Calculated properties

formula; symmetry; case; method; result; measured
Au2Cd3KSb; P4/nmm, tetragonal; -; r²SCAN+rVV10; ΔEf -0.3 eV/atom; -
Ti2AlC MAX phase; P63/mmc; -; DFT (PBEsol); electronic DOS in a window of about ±0.2 eV centered on the Fermi energy 0.341 states/eV per atom; -
Cl3Cs2I3Ir; R3m, rhombohedral; -; SevenNet-l3i5 (machine-learned potential); ΔEf -1.1 eV/atom; -
MnNaNi2O6; C2, monoclinic; -; r²SCAN+U; net magnetization 0.0 Bohr magnetons per atom; -
bcc elemental sodium; -; +2.25% [110]/[001] shear strain; DFT (PBEsol); "electron-phonon coupling parameter 0.183; conduction-electron mean free path at 300 K 38.71 nm"; unstrained Na (Im-3m): electron–phonon coupling constant = 0.16 (empirical, from tunnelling, Tc and specific heat)
chalcopyrite AgAlS2; I-42d; -; DFT (r2SCAN); "highest Γ-point phonon frequency without LO–TO splitting 441 cm^-1; strongest IR peak wavenumber 441 cm^-1; strongest IR peak intensity normalized to the sum of all IR intensities 38 %; IIR of the most intense line 563 km/mol per formula unit; ΣI_IR/V (all modes) 17.31 km/mol per Å³"; -
zinc monoselenide (ZnSe); -; -; HSE06@PBE; calculated VBM–CBM gap 2.4 eV; band gap = 2.58 eV (sphalerite, at Γ)
Cs2PtC2; P-3m1; -; DFT (PBEsol); "cell parameter a 5.599 Å; unit cell dimension c 5.198 Å; density ρ 5.707 g/cm3; average nearest-neighbour interatomic distance 2.214 Å"; a = 5.63, c = 5.229 Å (diffraction)